Simulation summary

formula & space group & system & experiment & theory & remark & result \\
\hline
Au$_4$InGe & C2/m & - & - & r2SCAN & - & density of states at the Fermi level 0.28 per eV per atom \\
Ag$_2$In$_2$S$_3$Se & C2 & - & - & PET-MAD-S 1.6 (machine-learned potential) & - & incompressibility 50 GPa \\
WNi$_9$Ga$_2$ & P4/mmm & - & - & r2SCAN & - & optical reflectivity R at 450 nm 59 %; optical reflectivity R at 550 nm 61 %; optical reflectivity R at 633 nm 66 %; optical reflectivity R at 650 nm 66 % \\
HfTi2N4 & Cmcm & - & - & HSE06+SOC & - & intrinsic conductivity normalised by the relaxation time τ at room temperature 7.3 ×10¹⁸ per Ω m s; intrinsic conductivity normalised by the relaxation time τ at 600 K 9.4 ×10¹⁸ per Ω m s; intrinsic conductivity normalised by the relaxation time τ at 900 K 12 ×10¹⁸ per Ω m s \\
InTa$_7$O$_{19}$ & P$\bar{6}$c2 & - & - & r2SCAN & - & B/G 4.41; longitudinal wave velocity 5.65 km s⁻¹; v$_t$ 2.36 km s⁻¹; v$_m$ 2.67 km s⁻¹; Debye characteristic temperature 344 K; κ$_L$,min 1.1 W/m-K \\
Bi2O2(SO4) & C2/c & - & - & r2SCAN & - & band center of the strongest IR absorption 1067 cm^-1; absolute infrared intensity of the most intense band 1522 km/mol; infrared intensity sum 9419 km/mol; maximum polar-mode LO frequency ω$_{LO}$ 1178 cm^-1 \\
Rb$_2$Co$_2$NiS$_4$ & Fmmm & Au replacing Ni, on 1 of 4 sublattice sites & - & r2SCANh & doubtful: the cells may be in different spin or electronic states, so their differences needn't come from the stated change & calculated largest spacing between adjacent energy levels near the Fermi level 1.068 eV; calculated occupied-unoccupied gap 1.068 eV; maximum local spin moment 1.133 Bohr magnetons \\
Ag3HfF7 & Cm & electrons & - & r2SCAN+SOC & - & maximum S²σ/τ at room temperature 3.4 ×10¹⁰ W/(m K² s); maximum S²σ/τ at 600 K 9.4 ×10¹⁰ W/(m K² s); maximum S²σ/τ at 900 K 17 ×10¹⁰ W/(m K² s) \\
black P & - & n-type carriers & - & HSE06+SOC & - & peak thermoelectric power factor per relaxation time at room temperature for a thermopower magnitude of 100 μV/K or more 6.7 ×10¹⁰ W/(m K² s); peak thermoelectric power factor per relaxation time at 600 K for a thermopower magnitude of 100 μV/K or more 37 ×10¹⁰ W/(m K² s) \\
Nb$_2$Al & I4/mcm & - & - & r2SCAN+rVV10 & - & DOS within ~0.2 eV of E$_F$ 0.619 states/eV per atom \\
ErH2 on Si(111) & - & - & - & r2SCAN with HSE06 band edges & this method failed its lab check; 4f levels left out & E$_c$ − E$_F$ at the interface 0.20 eV; E$_F$ − E$_v$ at the interface 0.92 eV \\
MgIn$_3$ & Pm$\bar{3}$m & - & - & r2SCAN & - & incompressibility 45 GPa \\
Ag$_4$CdSi$_2$S$_7$ & Cc & Cd vacancy defect, under the most favorable growth conditions for the defect & - & r2SCAN with HSE06 band edges & further charges may be stable & E$_{form}$ at the VBM (q = +2) 1.25 eV; E$_{form}$ at the VBM (q = -1) 1.75 eV; E$_{form}$ at the VBM (q = -2) 2.49 eV \\
Y$_2$Ti$_3$Sn$_4$ & Pnma & - & - & r2SCAN & - & avg. Bader charge (Y) 1.55 e; avg. Bader charge (Ti) 1.10 e; avg. Bader charge (Sn) -1.60 e \\
Zr$_4$Co$_2$In$_4$Sn & P2/m & - & - & r2SCAN & - & C44 71.7 GPa; C55 56.1 GPa; C66 73.5 GPa; C15 -7.5 GPa; C25 4.9 GPa; C35 6.9 GPa \\
ordered In$_{1.5}$Ga$_{0.5}$O$_3$ & R$\bar{3}$ & neutral In vacancy defect, μ_In at the In-rich limit & - & r2SCAN & - & ΔE$_f$ without atomic relaxation 10.17 eV; ΔM$_{net}$ 1 Bohr magnetons \\
Cr$_2$FeIr$_8$ & C2/m & - & - & r2SCAN & - & 3d-projected local density of states at the Fermi level per eV per chromium atom 0.76; 3d-projected local density of states at the Fermi level per eV per iron atom 0.65; 5d-projected local density of states at the Fermi level per eV per iridium atom 0.70 \\
LiBF4·H2O & Pnna & B 1s core level & - & HSE06 & - & VBM-referenced binding energy (BE) 189.76 eV \\
Y$_2$Sc$_3$GaN$_6$(100) slab & C2/m & film thickness 20.6 Å & - & PBEsol & - & surface electron affinity (EA) 2.83 eV \\
Hf$_6$WSb$_2$ & P$\bar{6}$2m & - & - & r2SCAN & - & interband ε$_2$ at 0.5 eV 76; interband ε$_2$ at 0.75 eV 40; interband ε$_2$ at 1 eV 46; interband ε$_2$ at 1.25 eV 32; interband ε$_2$ at 1.5 eV 26; interband ε$_2$ at 2 eV 20 \\
Ca$_2$NiPdN & P4/mmm & - & - & r2SCAN & - & G 45.8 GPa; Young modulus 117 GPa; negative ratio of transverse to axial strain 0.28; ρ 4.93 g cm⁻³; bulk modulus (K) 81.9 GPa; universal anisotropy 1.2 \\
Ga$_5$AlAs$_4$Sb$_2$ & Pmm2 & in the Ga$_5$AlP$_4$Sb$_2$ lattice & - & PBEsol & without LO-TO splitting & top zone-centre optical mode 380 cm^-1 \\
Sr$_3$PdAs$_4$ & Immm & - & - & r2SCAN+rVV10 & - & C44 37.2 GPa; C55 21.3 GPa; C66 18.1 GPa \\
Ga$_2$S$_3$ & R$\bar{3}$c & - & Ga2S3 (Cc): volume = 21.34 Å³/atom (294 K, diffraction) & SevenNet-0 (machine-learned potential) & - & cell volume per atom 19.0 Å3/atom \\